zinc-blende gallium(III) arsenide, substitutional Be impurity at the Ga site next to the As vacancy; HSE06 hybrid DFT (remark: the host may rearrange around Be_Ga–v_As(-2)); metastable (2-/-) charge transition level above the VBM 1.11 eV; metastable (2-/-) charge transition level below the CBM 0.23 eV
D024 ZrPd3 [P63/mmc]; r2SCAN meta-GGA; absorptive part of the interband relative permittivity at 0.5 eV 11; absorptive part of the interband relative permittivity at 0.75 eV 8.2; absorptive part of the interband relative permittivity at 1 eV 12; absorptive part of the interband relative permittivity at 1.25 eV 17; absorptive part of the interband relative permittivity at 1.5 eV 19; absorptive part of the interband relative permittivity at 2 eV 32
wurtzite gallium(III) nitride, substitutional Er impurity at the Ga site, in the growth that favours it most; r²SCAN with HSE06 band edges; energy of defect formation with the Fermi level at the gap centre 1.56 eV
Li₄NiWO₆ [C2, no. 5]; HSE06 hybrid DFT; computed VBM–CBM gap 3.97 eV
TiNbPt₆ [P4/mmm, no. 123]; r2SCAN meta-GGA; DOS at EF with SOC 0.76 per eV per atom; cohesive energy per atom with spin-orbit coupling (SOC) 5.96 eV per atom
magnesium hafnate [R3c, no. 161], on the lattice of MgTiO3; r²SCANh; computed Eg (direct) 7.069 eV
RbLiMgSe2 [I-4m2]; vdW-DF-cx; electron band mass 0.23 m_0
CoBe₄Ga [F4̄3m, no. 216]; r2SCAN meta-GGA; interstitial electron count per f.u. 4.07
Ti₃MoRu [Cmcm, no. 63]; r2SCAN meta-GGA; magnitude of the Ru quadrupole coupling constant 12.9 MHz; maximum ruthenium nuclear quadrupole resonance (NQR) frequency 3.76 MHz
BaNb₄O₁₁ [P6₃22, no. 182]; r2SCAN meta-GGA; DOS effective mass md* of the conduction band 6.3 m_0; electron effective density of states (Nc) at 300 K 4e+20 per cm³; ΔE to next CB 0.00 eV; effective mass of a hole (m*h) 4.5 m_0; density-of-states mass md* for holes 5.2 m_0; effective density of states in the valence band at 300 K 3e+20 per cm³
silicon disulfide [P2₁/c, no. 14], substitutional O impurity at the S site, site 4e at 0.25 0.14 0.49, in the growth that favours it most; r²SCAN+rVV10 with HSE06 band edges; E_f(q = +1, EF = E_VBM) 0.29 eV; E_f(q = 0, EF = E_VBM) 0.47 eV; E_f(q = -2, EF = E_VBM) 9.10 eV
Pb4Sn3S7 [Imm2], neutral S-on-Pb antisite (site 3 of 4), 28-atom cell, from the pure elements; HSE06 hybrid DFT (remark: doubtful: it includes the strain energy of another functional's geometry); E_form 3.18 eV
Y3MgAgAu2In2 [Amm2]; r2SCAN meta-GGA; unscreened plasma energy of the conduction electrons 3.77 eV; smallest eigenvalue of the unscreened plasma frequency tensor 2.62 eV; ħω of the lowest plasmon 11.17 eV; quasi-static Q_LSPR (−ε1/ε2) at 633 nm 0.21; solar absorptivity of the opaque material 41 %; visible light transmittance of a 10 nm film 26 %
MoNiPd [Imm2]; r2SCAN meta-GGA; absorptive part of the interband relative permittivity at 0.5 eV 49; absorptive part of the interband relative permittivity at 0.75 eV 56; absorptive part of the interband relative permittivity at 1 eV 52; absorptive part of the interband relative permittivity at 1.25 eV 39; absorptive part of the interband relative permittivity at 1.5 eV 37; absorptive part of the interband relative permittivity at 2 eV 35
Pt₂Ni₃CuAl₆ [Amm2, no. 38]; rev-vdW-DF2; N(E) within ~0.4 eV of EF 0.332 states/eV per atom
tantalum dioxide [I4₁/a, no. 88], +4.5% shear strain between [110] and [001]; HSE06 hybrid DFT; lowest optical-branch frequency at the BZ center (negative for an imaginary mode) 57.32 1/cm
Cu₆OF₁₁ [P1, no. 1]; r2SCAN meta-GGA; electron occupation of the 3d subshell per copper atom 9.1; band center ε_3d − E_VBM of occupied Cu states -2.26 eV; electron occupation of the 2p subshell per oxygen atom 5.0; band center ε_2p − E_VBM of occupied O states -2.67 eV; electron occupation of the 2p subshell per fluorine atom 5.7; band center ε_2p − E_VBM of occupied F states -4.45 eV
La₅Pt₂As [I4/mcm, no. 140]; r2SCAN meta-GGA; optical absorption per unit volume of a small spherical particle in water between 400 and 700 nm 23 μm²/μm³; optical absorption per unit volume of a small spherical particle in water between 700 and 1350 nm 5.6 μm²/μm³
germanium ditelluride [P3̄m1, no. 164]; HSE06 hybrid DFT (remark: without LO-TO splitting); highest optical phonon frequency at Γ 164 1/cm
tetragonal bismuthyl iodide [P4/nmm, no. 129]; r²SCAN with spin–orbit coupling; σaa/τ at zero doping and T = 900 K 0.0024 ×10¹⁸ per Ω m s; relaxation-time-normalized electrical conductivity of the undoped crystal parallel to the c axis at 900 K 0.00011 ×10¹⁸ per Ω m s
Mg₃NbIr₄ [P4/mmm, no. 123], substitutional Sn impurity at the Mg site (site 3 of 3), 1 in 12; r²SCAN+SOC; N(E) within ~0.4 eV of EF 0.186 states/eV per atom
Pd₂PtZn₉ [P1̄, no. 2]; r2SCAN meta-GGA; Vzz at the Pd nucleus 2.67 ×10²¹ V/m²; EFG asymmetry (Pd) 0.84; magnitude of the Pd quadrupole coupling constant 42.6 MHz; maximum palladium nuclear quadrupole resonance (NQR) frequency 11.6 MHz
Li2W2O7 [P-1]; GW (G0W0@r²SCAN); computed minimum direct band gap 6.05 eV; Z factor at the valence band edge 0.76; Z(CBM) 0.80; bandgap calculated with spin–orbit coupling (SOC) 5.95 eV; computed min. direct gap (incl. SOC) 6.02 eV; vs experiment: band gap = 4.03 eV (powder, UV-Vis diffuse reflectance), optical gap = 4.03 eV (powder, absorption onset in UV-Vis diffuse reflectance)
Cr2Ni3Pt3 [Pmmm]; r²SCAN with spin–orbit coupling; MAE density 4.08 MJ/m³; magnetic anisotropy energy (MAE) 0.67 meV per magnetic atom; anisotropy field Ba 20 T; magnetic hardness parameter 4.41; theoretical maximum energy product 52 kJ/m³; spin magnetization 0.51 T
LaUO2(CN2) [Cm]; r2SCAN meta-GGA; electron occupation of the 5d subshell per lanthanum atom 1.2; band center ε_5d − E_VBM of occupied La states -5.97 eV; electron occupation of the 4f subshell per lanthanum atom 0.2; band center ε_4f − E_VBM of occupied La states -4.87 eV; electron occupation of the 6d subshell per uranium atom 1.3; band center ε_6d − E_VBM of occupied U states -5.97 eV
InTe [Fm-3m]; DFT-LDA; atomic volume 28.4 Å³ per atom; vs experiment: volume = 29.22 Å³/atom (diffraction)
InGaAlP₃ [Cc, no. 9]; DFT-LDA; E_form -0.42 eV per atom
SrZn₄Sn₃ [P4/mmm, no. 123]; r2SCAN meta-GGA; reflectance (λ = 450 nm) 63 %; reflectance (λ = 550 nm) 56 %; reflectance (λ = 633 nm) 54 %; reflectance (λ = 650 nm) 55 %
BaAlSi₅O₂N₇ [P1, no. 1]; r2SCAN meta-GGA; Fröhlich coupling constant α for electrons 2.66; Eb (electron polaron) 130 meV; polaron mass for electrons 0.91 m_0; Frohlich coupling strength for holes 4.95; hole-polaron binding energy Eb 253 meV; average ħω_LO 47 meV
perovskite LuGaO₃ [Pnma, no. 62]; r2SCAN meta-GGA; r.m.s. amplitude of vibration of lutetium parallel to the a axis at 298 K 0.058 Å; root mean square displacement (RMSD) of Lu along the crystallographic b axis at 298 K 0.069 Å; root mean square atomic displacement (Lu, ∥ c, 298 K) 0.065 Å; r.m.s. amplitude of vibration of gallium parallel to the a axis at 298 K 0.060 Å; root mean square displacement (RMSD) of Ga along the crystallographic b axis at 298 K 0.058 Å; root mean square atomic displacement (Ga, ∥ c, 298 K) 0.060 Å
Ca₂PtAu [Amm2, no. 38]; r2SCAN meta-GGA; bandgap calculated with spin–orbit coupling (SOC) 0.00 eV
Ca₂Ir₂Sb [C2/c, no. 15]; r2SCAN meta-GGA; E_form -0.71 eV per atom